1. Na₂SbB₃O₈ (space group P2₁/c): r2SCAN hole mass (at 25° from a) 14 m_e, hole mass (at 7° from [101]) 17 m_e, hole mass (along b) 32 m_e
2. YNi₄B (space group P6/mmm), (0001)-oriented surface, YNi₂ termination above 3 Ni: r2SCAN work function 4.17 eV
3. SrAu₂Sn₂ (space group P4/nmm), in the unit cell of SrAu₂Zn₂: PBEsol computed band gap 0.00 eV
4. Fe2Co19Pd9 (space group P321), far pair: r2SCAN shortest distance between the two Fe atoms 5.080 Å
5. Zr4Pd4In2BiSb (space group I-4), +1.5% biaxial strain in the (001) plane, other dimensions held: PBEsol computed smallest direct gap 0.410 eV
6. Ba₃Nb₂O₇ (space group I4/mmm): r2SCAN mean linear thermal expansion (100 K) 4.7 ppm/K, mean linear thermal expansion (200 K) 7.4 ppm/K, mean linear thermal expansion (300 K) 8.7 ppm/K, mean linear thermal expansion (400 K) 9.4 ppm/K, mean linear thermal expansion (500 K) 9.7 ppm/K, mean linear thermal expansion (700 K) 10.1 ppm/K
7. ErTa₂N₄ (space group Pnma), neutral nitrogen vacancy, μ_N at the N-rich limit: r2SCAN formation energy 3.04 eV
8. ZrTaRu₂ (space group Fm3̄m): r2SCAN magnon bandwidth 296 meV
9. interface between a-Ti₀.₇Hf₀.₃O₁.₄₅N₀.₃₆ and InGaSb₂: r²SCAN with hybrid band edges (remark: a learned potential made the glass; this method failed its lab check) electron barrier 1.281 eV, hole barrier 2.321 eV
10. glassy Ta₂O₅-SiO₂-Nb₂O₅ (39.1 mol% Ta₂O₅ and 11.3 mol% Nb₂O₅, balance SiO₂): r²SCAN+rVV10 (remark: a learned potential made the glass) harmonic heat capacity (500 K) 0.456 J/(g K), harmonic heat capacity (600 K) 0.477 J/(g K)
11. MoPt₆Ga (space group P4/mmm): r2SCAN mean field temperature 317 K, Curie Weiss temperature 317 K
12. CdGeO₃ perovskite (space group Pnma): r2SCAN rms displacement along one axis at 0 K (Cd) 0.035 Å, rms displacement along one axis at 0 K (Ge) 0.033 Å, rms displacement along one axis at 0 K (O) 0.054 Å
13. CaCu₂Al₅ (space group Immm), (011)-oriented surface, half a plane of Ca termination above Al: r2SCAN tensile surface stress averaged over directions 0.9 N/m
14. RuAsSe (space group P21/c): HSE06 computed smallest direct gap 1.691 eV
15. CaLaPdPt (space group Amm2): r2SCAN interband ε2 (3 eV) 13, interband ε2 (5 eV) 6.9
16. Eu₂Sn₃O₈ (space group C2/m): r2SCAN net magnetic moment 0.00 μB/atom
17. Gd₃InO₆ (space group R3̄): Boltzmann equation in r²SCAN (remark: without scattering by spins) ratio of the best direction's lattice thermal conductivity to the worst's at 300 K by the Boltzmann equation in r2SCAN 1.15, lattice thermal conductivity in its worst direction at 300 K by the Boltzmann equation in r2SCAN 9.69 W/(m K), mean lattice thermal conductivity at 300 K by the Boltzmann equation in r2SCAN 10.64 W/(m K), mean lattice thermal conductivity in r2SCAN at 300 K in grains of 20 nm 2.98 W/(m K)
18. TiGe (space group P213): r2SCAN density 6.14 g/cm³, energy above competing phases 200 meV/atom, cohesive energy 4.74 eV/atom, states at Fermi level 0.91 per eV per atom; vs lab value: TiGe (orthorhombic, Pmm2): density = 5.86 g/cm³
19. Ni₅GeAs₂ (space group Immm), (001)-oriented surface, d_slab = 11.2 Å: PBEsol+DMFT largest lasting moment of a d shell in the paramagnet 0.072 μB, largest instantaneous moment of a d shell 1.003 μB, mass enhancement of the quasiparticles 1.365
20. Mg2CdAu3Zn2 (space group Immm): PBEsol lowest optical phonon at the zone centre (negative if imaginary) 42.55 cm⁻¹
21. LaScSbTe (space group R3m): PBEsol elastic Debye temperature 248.7 K
22. Ca₃Al₂Si₃O₁₂ (space group Ia3̄d): RPBE volume 11.0 Å³/atom; vs lab value: volume = 10.40 Å³/atom (diffraction)
23. 3R-TaS₂ (space group R3m): r²SCAN+rVV10 percent change of axes for 1 percent of volume (a) 0.11, percent change of axes for 1 percent of volume (c) 0.77
24. BaMgS2 (space group P21/c): r²SCAN+rVV10 electron density of states mass 2.0 m_e, effective density of conduction states at 300 K 7.1e+19 per cm³, distance to the next conduction band 0.00 eV, hole mass 0.79 m_e, hole density of states mass 1.9 m_e, effective density of valence states at 300 K 6.8e+19 per cm³